Simulation summary

formula & space group & case & theory & remark & result & experiment \\
\hline
SiGe & C2/c, monoclinic & (110) facet, H-terminated 9.9 Å slab & r²SCAN & - & calculated lowest direct bandgap 1.968 eV & - \\
Ag3SeF & R3, rhombohedral & - & r²SCAN & - & formation energy -0.53 eV per atom & - \\
YHg & Pm-3m, cubic & - & GGA-PBEsol & - & electronic density of states near the Fermi level (within about 0.2 eV) 1.044 states/eV per atom; Fermi-surface average of v_F 3.591 10⁵ m/s; polycrystalline shear modulus in the Voigt-Reuss-Hill approximation 27.60 GPa; E_Hill 73.70 GPa; C11 96.45 GPa; C12 63.57 GPa & - \\
ZrTiN2 & P-6m2, hexagonal & under biaxial strain of +1.5% in the (0001) plane & LDA & - & lowest optical-branch frequency at the BZ center (negative for an imaginary mode) 212.5 1/cm & - \\
CdZnS2 & P-4m2, tetragonal & - & GGA-PBEsol & - & average volume per atom 21.9 Å^3/atom & - \\
Li4HI3 & Pm-3m, cubic & - & LDA & - & average ε_∞ 4.447; direction-averaged n(0) 2.109; double refraction (n_e − n_o) 0.000 & - \\
MnSiO4 & Cmmm, orthorhombic & - & r2SCAN+U & - & maximum local moment m_max 2.51 μ_B; spontaneous magnetization 0.00 T; energy of the lowest non-ferromagnetic order relative to the ferromagnetic state -16 meV per magnetic atom & - \\
Na4Li3Mo3O12Cl & P-43n & - & r²SCAN & - & formation energy -2.24 eV per atom & - \\
MnCr2O4 & F-43m, cubic & under biaxial strain of +1% in the (001) plane & GGA-PBEsol & - & average volume per atom 10.5 Å^3/atom & unstrained MnCr2O4 (Fd-3m): volume 10.72 Å³/atom (diffraction) \\
Sb2Se2Te & R3m & sheet, 3 layers & LDA & doubtful: the gap is so narrow that the bands may be crossed or inverted & calculated lowest direct bandgap 0.145 eV & - \\
FeHgSb2 & P-3m1 & - & GGA-PBE & - & electronic density of states near the Fermi level (within about 0.4 eV) 0.784 states/eV per atom; spin polarisation in the vicinity of the Fermi level -53.93 %; max. atomic spin moment m_s 1.331 μ_B & - \\
Li2CuN & P6/mmm, hexagonal & - & r²SCAN & - & density 3.54 g/cm³; E_coh 3.29 eV per atom; N(E_F) 0.04 per eV per atom & - \\